Computed values

Ga<sub>2</sub>In<sub>6</sub>O<sub>8</sub>Pt (Fm-3m, #225) by DFT (r2SCAN) -> lattice parameter along the a axis 10.03 Å; vs observed: a = 10.013 Å (powder, diffraction)
AuFe<sub>4</sub>Zr (F-43m, #216) by DFT (r2SCAN) -> lattice parameter along the a axis 6.976 Å
F<sub>2</sub>NiS<sub>6</sub> (C2/m, #12) by r2SCAN+rVV10 -> lattice parameter along the a axis 7.807 Å, lattice parameter b 11.19 Å, lattice constant c 4.055 Å
La<sub>5</sub>NS<sub>4</sub> (C2/m, #12), Zr substituting for La (site 2 of 3), 1 in 15 by DFT (PBEsol) -> lattice parameter along the a axis 6.812 Å, lattice parameter b 3.937 Å, lattice constant c 16.96 Å, average nearest-neighbor distance at the 6-coordinate dopant site 2.512 Å, volumetric strain based on volume per atom -2.141 %